Computed values

| Crystal | Symmetry | Method | Volume [Å³/atom] | experiment |
|---|---|---|---|---|
| 4H-SiC | - | r2SCAN meta-GGA | 10.3 | SiC (24-layer polytype, R3m): volume = 10.37 Å³/atom (diffraction) |
| IrRhCdIn | F-43m | r2SCAN meta-GGA | 16.4 | - |